Simulation summary

NdCoAsO (P4/nmm) was studied in r2SCAN, where its electric field gradient V_zz at Co equals -3.29 ×10²¹ V/m², its asymmetry parameter η of the Co EFG tensor equals 0.00, its magnitude of the Co quadrupole coupling constant equals 33.4 MHz, its highest NQR transition frequency for Co equals 7.16 MHz, its electric field gradient V_zz at As equals -0.38 ×10²¹ V/m² and its asymmetry parameter η of the As EFG tensor equals 0.00.
Na2B2O4(OH)4·6H2O (P-1) was studied in r2SCAN and r2SCAN+rVV10, where its highest polar LO phonon frequency equals 3728 cm-1.
Within HSE06 + SOC, negative charge carriers (e⁻) in MgSr2P2 (Cmc2_1) is found to have an absolute Seebeck coefficient S(T = 900 K) at doping level N = 1e+18 cm⁻³ of -565 uV/K, an absolute Seebeck coefficient S(T = 900 K) at doping level N = 1e+19 cm⁻³ of -369 uV/K, an absolute Seebeck coefficient S(T = 900 K) at doping level N = 1e+20 cm⁻³ of -194 uV/K and an absolute Seebeck coefficient S(T = 900 K) at doping level N = 1e+21 cm⁻³ of -92 uV/K.
Within r2SCAN, Rh5Hf3 (Pbam) is found to have an average atomic basin volume of hafnium from Bader analysis of 12.3 Å³ and an average atomic basin volume of rhodium from Bader analysis of 18.4 Å³.
Within r2SCAN, CaH2 (P4_2/mnm) is found to have a relative total energy (Pnma phase taken as zero) of 123.3 meV per atom.
Within HSE06, FeCu2F9 (P-3m1) is found to have a theoretical band gap of 3.1 eV.
LiZrCo4 (F-43m) was studied in r2SCAN, where its cell volume per atom equals 13 Å³/atom.
ZnRhZrSc (P4mm) was studied in r2SCAN, where its plasma frequency ω_p equals 3.82 eV, its v_F,rms equals 4.03 ×10⁵ m/s, its resistivity–mean free path product (ρλ) equals 15.6 ×10⁻¹⁶ Ω m², its smallest intraband plasma frequency equals 3.14 eV, its maximum plasma energy ħω_p equals 4.11 eV and its resistivity × MFP along the best axis equals 13.9 ×10⁻¹⁶ Ω m².
La5Si3 (I4/mcm) (on the r2SCAN structure) was studied in RPA, where its formation enthalpy equals -0.6 eV per atom.
Ni3Y2Ge2 (C2/m) was studied in r2SCAN, where its reflectance dip wavelength equals 420 nm and its R at the reflectance dip equals 40 %.
a Ru2V5(1 0 0) slab (C2/m) (t_film = 13.9 Å) was studied in HISS, where its theoretical band gap equals 0.0 eV.
the GaP(100)–NbIr3 interface was studied in r2SCAN with HSE06 band edges (remark: this method failed its lab check), where its electron Schottky barrier equals 0.87 eV and its hole Schottky barrier equals 1.37 eV.
Rb2AsH (Cmcm) was studied in r2SCAN+rVV10, where its average electron effective mass equals 0.30 m₀.
Bi6IrNi (C2/m) was studied in r2SCAN+rVV10, where its average atomic basin volume of nickel from Bader analysis equals 15.0 Å³, its average atomic basin volume of iridium from Bader analysis equals 23.7 Å³ and its average atomic basin volume of bismuth from Bader analysis equals 30.4 Å³.
Within r2SCAN+rVV10, SnMnCu2Te2Se2 (C2) is found to have a bulk modulus K of 57 GPa.
Within HSE06, AlCa6N5 (P6_3/mcm) is found to have a high-frequency dielectric constant ε_∞ of 4.64, a refr. index of 2.15, a birefringence of 0.056, an optical reflectivity at photon energies below E_g of 0.134 and an electronic polarizability α_e of 27.1 Å³ per formula unit.
Within r2SCAN+rVV10, Rb2NaInI4 (P2/m) is found to have an energy above the convex hull of 38 meV per atom, an E_coh of 2.72 eV per atom, a mass density of 3.96 g/cm3 and a spin-orbit-corrected formation energy per atom of -1.301 eV per atom.
Experiment gives P3N3Br3F3 (Cmc21) a volume of 21.12 Å³/atom (diffraction). Within r2SCAN+rVV10, P3N3Br3F3 (Cmc2_1) is found to have a cell volume per atom of 20 Å³/atom.
Ru3Mn8Ta (P3m1) was studied in r2SCAN, where its formation enthalpy equals 0.0 eV per atom.
Zn0.375Cd0.625S/Hg0.0625Zn0.75Mg0.1875S on ZnSe(001) was studied in HSE06 + SOC, where its ΔE_c (Hg0.0625Zn0.75Mg0.1875S relative to Zn0.375Cd0.625S) equals 0.544 eV, its ΔE_v (Zn0.375Cd0.625S relative to Hg0.0625Zn0.75Mg0.1875S) equals -0.045 eV, its theoretical band gap E_g of Zn0.375Cd0.625S equals 2.429 eV and its theoretical band gap E_g of Hg0.0625Zn0.75Mg0.1875S equals 2.928 eV.
NbBa2F8 (Cm) was studied in r2SCAN, where its shear modulus G equals 28.2 GPa, its E equals 72.4 GPa, its Poisson's ratio equals 0.28, its mass density equals 5.08 g/cm3, its inverse volume compressibility equals 51.4 GPa and its universal anisotropy equals 1.4.
TiCaLiF6 (Cc) was studied in r2SCAN+U, where its energy above the convex hull equals 13 meV per atom and its mass density equals 3.05 g/cm3.
Within r2SCAN with HSE06 band edges, v_Y in YPS4 (I4_1/acd) (8a site, fractional coordinates 0, 0.25, 0.38, growth limit where the defect forms most readily) (remark: further charges may be stable) is found to have a formation energy E_f of the defect with charge +1 for a Fermi level at the top of the valence band of 0.93 eV, a formation energy E_f of the defect with charge 0 for a Fermi level at the top of the valence band of 2.47 eV, a formation energy E_f of the defect with charge -1 for a Fermi level at the top of the valence band of 3.33 eV, a formation energy E_f of the defect with charge -2 for a Fermi level at the top of the valence band of 4.84 eV and a formation energy E_f of the defect with charge -3 for a Fermi level at the top of the valence band of 6.39 eV.
Ru2GdP2 (I4/mmm) was studied in r2SCAN, where its single-crystal elastic constant C11 equals 340 GPa, its single-crystal elastic constant C12 equals 133 GPa, its single-crystal elastic constant C13 equals 90.1 GPa, its single-crystal elastic constant C33 equals 208 GPa, its single-crystal elastic constant C44 equals 95.9 GPa and its single-crystal elastic constant C66 equals 158 GPa.